Computed values

MgCaK₂Sb₂ in Ibam, no. 72 by GGA-PBE => volume per atom 36.0 Å³ per atom
Al₈PtCo₂Fe in P4/mmm, no. 123, under 4 GPa pressure by PET-MAD-S 1.6 (machine-learned potential) => volume per atom 15.0 Å³ per atom
Rh₂Ru₅Zr₄As₆ in I4̄m2, no. 119 by GGA-PBE => volume per atom 16.2 Å³ per atom
Ba3Ir4Ge4 in I-43m by r²SCAN => volume per atom 22.1 Å³ per atom
ScZrMoTc3 in R3m by r²SCAN => volume per atom 17.2 Å³ per atom
ThCrLaN₄ in I4mm, no. 107 by r²SCAN => volume per atom 13.1 Å³ per atom
wolframite-type scandium orthotantalate by r²SCAN => volume per atom 11.6 Å³ per atom
CrV2O7 in P-1 by r²SCAN => volume per atom 15.9 Å³ per atom
quadruple perovskite calcium copper ruthenate by GGA-PBE => volume per atom 10.4 Å³ per atom [expt.: volume 10.25 Å³/atom (diffraction)]
MoNbLiO₆ in P4̄2₁m, no. 113 by r²SCAN => volume per atom 11.2 Å³ per atom
KV5Se8 in C2/m by GGA-PBEsol => volume per atom 18.5 Å³ per atom
SnCuLiF₆ in R3, no. 146 by r²SCAN => volume per atom 12.5 Å³ per atom
Cu₂LaSi₂ in I4/mmm, no. 139 by rev-vdW-DF2 => volume per atom 17.0 Å³ per atom
α-elemental bismuth by GGA-PBE => volume per atom 36.7 Å³ per atom [expt.: volume 35.39 Å³/atom (diffraction)]
Al₂BeSc in Cmcm, no. 63 by r²SCAN => volume per atom 15.7 Å³ per atom
OsWB₄ in Pmma, no. 51 by r²SCAN => volume per atom 9.2 Å³ per atom